First-principles data

* AsFHg2O4 (No. 15): r2SCAN convex hull distance ΔE_hull 0.0 meV atom⁻¹, atomisation energy per atom 3.09 eV atom⁻¹, D_calc 7.54 g/cm3, SOC-corrected formation energy -1.070 eV atom⁻¹
* Rb2SiAs2 (Ibam), (110) surface, ending in Rb over As: r²SCAN+rVV10 (remark: The ionisation energy lies outside the usual range, so it may be wrong) shift of the outer Rb atoms toward the vacuum, relative to the slab midplane -0.13 Å
* AsMg2Pd5 (No. 55): r2SCAN elastic constant C11 201 GPa, elastic constant C12 89.4 GPa, elastic constant C13 114 GPa, elastic constant C22 225 GPa, elastic constant C23 108 GPa, elastic constant C33 187 GPa
* Al2FeMn (No. 139): r2SCAN bare Drude plasma energy 3.11 eV, lowest-energy plasmon 17.79 eV, solar-weighted absorptance of an optically thick sample 44 %, visible light transmission (VLT) through a 10 nm film 22 %, hyperbolic bandwidth 0.00 eV, ⟨ε_2^inter⟩ (800–2500 nm) 36
* Ca4GeSi (No. 166): HSE06 calculated minimum direct band gap 1.02 eV, calculated band gap with SOC 0.99 eV
* O9Se2V2 (No. 14), Mo incorporated on the vanadium sublattice (Mo_V), on the 4e position, fractional coordinates 0.04, 0.17, 0.43: HSE06 (+/0) CTL above the VBM 2.40 eV, donor ionization energy (+/0) 0.90 eV
* C40 chromium disilicide (No. 180): PBEsol bulk modulus K 211 GPa [experimental value: bulk modulus = 172 GPa (single crystal)]
* rock-salt barium telluride, (2 1 0) facet, top layer half a layer of BaTe, then BaTe, from the bulk band edges: HSE06 surface electron affinity χ 2.50 eV [experimental value: BaTe (cubic, Fm-3m): surface electron affinity = 1.43 eV (298 K)]
* Al2Pd4Sc3 (No. 164): r2SCAN shortest Pd–Al bond length 2.68 Å, shortest Sc–Pd bond length 2.70 Å
* CaHgNaSb (No. 216): r²SCAN+rVV10 reciprocal of the direction-averaged inverse hole effective mass 0.146 m_0
* Ge4La3Pd4 (No. 71): r2SCAN resistivity temperature coefficient α at 300 K 0.34 % per K, volume resistivity at 77 K 17 μΩ·cm, 8 nm wire resistivity at 300 K along the best of three axes 74 μΩ·cm, current-weighted MFP at 300 K 2.6 nm, τ_Drude (300 K) 5.0 fs, electronic thermal conductivity from the Wiedemann–Franz law at 300 K 8.8 W/(m K)
* BaPd(010)/Y2GeO5(20-1) stack: r²SCAN+rVV10 with HSE06 band edges (remark: this method failed a lab check: a barrier's change between two metals on one substrate) electron Schottky barrier 0.85 eV, hole Schottky barrier 5.02 eV
* SrCu2(TeO3)2Cl2 (P21), at 300 K: r2SCAN cubic-to-harmonic force ratio in percent at classical thermal displacements 18, percent of heat-carrying phonon scattering due to four-phonon processes 9, 100 × κ_C/(κ_P + κ_C) 18
* Cr3La2MoO12Sr2 (No. 12): r²SCAN+U shifted to the HSE06 gap calculated onset energy in excess of the band gap E_g 0.87 eV, optical absorption coefficient for vertical transitions at a wavelength of 589 nm 0.48 per μm, limiting efficiency of a 0.5-micrometre-thick solar cell based on the direct absorption spectrum 11.2 %
* GeIn2Li2S6 (No. 9): r²SCANh E_form -0.95 eV atom⁻¹
* SiTaW (No. 62): r2SCAN rigidity modulus 113 GPa, modulus of elasticity 294 GPa, Poisson ratio 0.31, D_calc 14.1 g/cm3, bulk modulus (K) 252 GPa, elastic anisotropy index Aᵁ 0.88